Ga
First ionization energy: 579 kJ/mol

Ge
First ionization energy: 762 kJ/mol

As
First ionization energy: 944 kJ/mol

Se
First ionization energy: 941 kJ/mol

Br
First ionization energy: 1140 kJ/mol

Kr
First ionization energy: 1351 kJ/mol